Task: estimate the r²SCAN result for Pt2AlCrO8 (Immm).
Answer: rms displacement at 298 K (Cr, a) 0.050 Å, rms displacement at 298 K (Cr, b) 0.054 Å, rms displacement at 298 K (Cr, c) 0.053 Å, rms displacement at 298 K (O, a) 0.058 Å, rms displacement at 298 K (O, b) 0.074 Å and rms displacement at 298 K (O, c) 0.065 Å

Q: What does GGA-PBEsol give for B2 NiMn (+1% uniaxial strain along [001])?
A: The volume is 11.8 Å³ per atom.
Experimentally, unstrained NiMn (Pm-3m) has a volume of 13.23 Å³/atom (diffraction).

Task: estimate the N12 result for W4Nb3Mo (Cm) (+1.5% biaxial strain in the (001) plane).
Answer: density of states within about 0.2 eV of the Fermi level 0.512 states/eV per atom, energy relative to the unstrained cell 7.102 meV/atom and mean in-plane stress, positive in tension 5.108 GPa

Task: estimate the r²SCAN result for LiAl2PN4 (I-42m).
Answer: nearest neighbours (P–N) 1.65 Å, nearest neighbours (Al–N) 1.89 Å and nearest neighbours (Li–N) 2.06 Å

Q: What does r2SCAN+rVV10 give for Ba2FeUS5 (Cmc2_1)?
A: The sizes of spin moments (with spin-orbit coupling, Fe) is 3.20 μB and the sizes of spin moments (with spin-orbit coupling, U) is 1.71 μB.

Task: estimate the r2SCAN + spin-orbit coupling result for holes in Al2Te5 (I4/m) (remark: The undoped crystal's own electrons and holes change the coefficient by 10 μV/K or more up to 10¹⁸ per cm³ at 900 K, and the second set's often at heavier doping and lower temperature too. Those values hang on the gap, and on giving electrons and holes the same relaxation time. r2SCAN usually makes a gap too narrow. HSE06 gives these bands a gap of 1.58 eV).
Answer: Seebeck coefficient at 900 K (doping 1e+18 per cm³) 738 μV/K, Seebeck coefficient at 900 K (doping 1e+19 per cm³) 551 μV/K, Seebeck coefficient at 900 K (doping 1e+20 per cm³) 352 μV/K and Seebeck coefficient at 900 K (doping 1e+21 per cm³) 154 μV/K

Task: estimate the r²SCAN result for Bi2NpMoO8 (Cmmm).
Answer: nearest neighbours (Mo–O) 1.86 Å, nearest neighbours (Np–O) 2.22 Å and nearest neighbours (Bi–O) 2.25 Å

Q: What does r2SCAN+U+rVV10 give for Na2Ni(C5O5)2·6H2O (P-1)?
A: The site moments (Ni) is 1.71 μB.

Q: What does HSE give for Hf substituting for Si at the SiO2/4H-SiC(0001) interface (1.74×10¹⁴ per cm²) (remark: a nearly equal site gives another shift; an idealized interface; this method failed its lab check)?
A: The segregation energy (from the interior of 4H-SiC) is -3.30 eV.

Q: What does r²SCAN give for NbCuAl2 (P4/mmm)?
A: The net moment is 0.00 μB per atom.

Q: What does GGA-PBEsol give for BaSr4Y4 (I4/mmm)?
A: The volume is 39.6 Å³ per atom.

Task: estimate the r2SCAN+rVV10 result for LiAgHfTe3 (P2_1/m).
Answer: electrons per atom (filled shells, Ag 4d) 9.8, band centre from the valence band top (filled shells, Ag 4d) -4.83 eV, electrons per atom (filled shells, Hf 5d) 2.8, electrons per atom (filled shells, Te 5s) 1.8, band centre from the valence band top (filled shells, Te 5s) -11.25 eV and electrons per atom (filled shells, Te 5p) 4.6

Q: What does r2SCAN+rVV10 with HSE06 band edges give for LuS(100)/CaIn2P2(10-10) (remark: this method failed a lab check: a barrier's change between two metals on one substrate)?
A: The electron barrier is 1.38 eV and the hole barrier is -0.23 eV.

Task: estimate the r2SCAN+rVV10 result for Sr2AgAu3Bi4 (P-4m2).
Answer: states at Fermi level with spin-orbit coupling 0.24 per eV per atom

Q: What does PBE0 give for a vacancy of Si next to interstitial Li in α-quartz SiO2 (P3221) (remark: the host may rearrange around v_Si–Li_i(+1))?
A: The binding energy (positive if they attract) (v_Si(0) + Li_i(+1) → v_Si–Li_i(+1)) is -0.08 eV.

Q: What does r2SCAN+U give for CoReO4 (Cmmm)?
A: The distance to the next valence band of its spin is 0.61 eV.

Task: estimate the r²SCAN result for FeNi2Au (Pmmm).
Answer: states at the Fermi level 0.48 per eV per atom

Task: estimate the r²SCAN result for LaScPt2Ga (I-4m2).
Answer: electrons per atom (filled shells, Pt 5d) 8.9, band centre from the Fermi level (filled shells, Pt 5d) -3.74 eV, electrons per atom (filled shells, Ga 4s) 1.3, band centre from the Fermi level (filled shells, Ga 4s) -6.81 eV, electrons per atom (filled shells, Ga 4p) 2.4 and band centre from the Fermi level (filled shells, Ga 4p) -3.05 eV

Task: estimate the r²SCAN result for Pd8Te (I4/mmm).
Answer: field gradient Vzz (Te) 1.90 ×10²¹ V/m² and field gradient's asymmetry (Te) 0.00

Task: estimate the r2SCAN with HSE06 band edges result for Hf vacancy in tetragonal SrHfO3 (I4/mcm) (remark: The perfect crystal gains by a distortion that a defect or a carrier set off in another calculation, so it is probably unstable at 0 K, and these numbers are for the undistorted form).
Answer: zero phonon line (electron capture at charge 0) 3.86 eV and relaxation energy (electron capture at charge 0) 3.45 eV

Q: What does r2SCAN+rVV10 give for Rb2BrF (P4/nmm)?
A: The mean Bader charge (Rb) is 0.86 e, the mean Bader charge (Br) is -0.84 e and the mean Bader charge (F) is -0.88 e.

Q: What does r2SCAN+rVV10 give for Pm-3m SmRh(110) on I-43d Sc4C3(110)?
A: The shortest distance across is 2.10 Å and the interface dipole is 0.88 eV.

Q: What does HSE give for In2SnTe (I-42d)?
A: The calculated least direct gap is 0.32 eV.

Task: estimate the r2SCAN+rVV10 result for Cs3TbEr2S6 (C2/m).
Answer: energy of formation -2.17 eV per atom